| compound | space group | system | method | remark | ΔHf [eV/atom] | experimental value |
|---|---|---|---|---|---|---|
| Na2CaCl4 | Cmmm | - | WC | - | -2.11 | - |
| Hf5ZrRh4 | P4/mmm | - | PET-OMat-S (machine-learned potential) | - | -0.69 | - |
| B1 ZnS | - | - | r2SCAN | - | -0.67 | ZnS (phase not stated): formation enthalpy = -206 kJ/mol (298 K) |
| In3Ga2As2Sb3 | I-4m2 | - | SOGGA | doubtful: it includes the strain energy of another functional's geometry | -0.07 | - |
| VNiIr2 | R-3m | - | r2SCAN | - | -0.43 | - |
| Ca2Cu7Al | P-4m2 | - | r2SCAN | - | -0.07 | - |
| YOs2 | Fd-3m | - | PET-MAD-S 1.6 (machine-learned potential) | - | -0.31 | YOs2 (P63/mmc): formation enthalpy = -74.4 kJ/mol (powder, direct synthesis calorimetry at 1473 K) |
| ZnGaPS | Pmn2_1 | - | r2SCAN | - | -0.72 | - |
| Rb2NiPu3O12 | P-1 | - | r2SCAN+U | - | -2.23 | - |
| Sc4RuIr3 | Im-3m | - | PET-OMAD-S (machine-learned potential) | - | -0.92 | - |
| La2Au3Ga5 | Ibam | - | r2SCAN | - | -0.76 | - |
| LaYRuPd | F-43m | - | HSE06 | doubtful: it includes the strain energy of another functional's geometry | -0.60 | - |
| Mg2VRh4Al | Fd-3m | - | r2SCAN | - | -0.70 | - |
| Au2InAl2Sn | P-4m2 | - | r2SCAN | - | -0.32 | - |
| ScNi2In | Fm-3m | - | r2SCAN | - | -0.45 | - |
| CsCO3 | R-3c | - | TM | - | -1.37 | - |
| Ti2Li | I4/mmm | - | rVV10 | - | 0.15 | - |
| Mg2PdO3 | Immm | - | LDA | doubtful: it includes the strain energy of another functional's geometry | -2.21 | - |
| ZnPtAl5 | P4/mmm | - | PBEsol | - | -0.29 | - |
| forsterite (Mg2SiO4) | Pnma | - | HSE06+D3 | - | -3.02 | formation enthalpy = -2178.5 kJ/mol (forsterite, 298 K) |
| Zn2NiO3 | P-3m1 | - | r2SCAN+U | - | -1.48 | - |
| Ta3TiMn8Al4 | Pm-3m | - | BLYP | doubtful: it includes the strain energy of another functional's geometry | -0.27 | - |
| Sn2Te3 | R-3m | - | optB88-vdW | - | -0.22 | - |
| Cd5S3Te2 | R3m | - | r2SCAN | - | -0.67 | - |
| Y2IrSi2 | P4/mbm | - | PBEsol | - | -1.01 | - |
| La2Pt4GeSb3 | P-4m2 | - | r2SCAN | - | -0.99 | - |
| LaY2Sb | Cmcm | - | r2SCAN+rVV10 | - | -0.74 | - |
| Ni2Cu7Sn3 | P3m1 | - | PBEsol | - | -0.03 | - |
| C11H8Br3O7Re | P-1 | - | r2SCAN+rVV10 | - | -0.45 | - |
| TiNF | P2_1/c | spin polarization neglected | r2SCAN | - | -2.46 | - |
| IrV2O7 | Cmmm | - | r2SCAN+rVV10 | - | -1.93 | - |
| La2AuZnGe2 | P-6m2 | - | r2SCAN | - | -0.87 | - |